* WO(AsO₄) (#15): HSE06 hybrid DFT calculated Eg 1.08 eV
* MgGeN₂ (magnesium germanium nitride) (#26): HSE06 hybrid DFT calculated Eg 3.42 eV; vs expt.: MgGeN2 (Pna21): band gap = 4.28 eV (film, optical transmittance)
* Fe-Pd-Au compound FePd₉Au₂ (#123): r2SCAN meta-GGA calculated Eg 0.00 eV
* CsAcS2 (R-3m): HISS calculated Eg 3.94 eV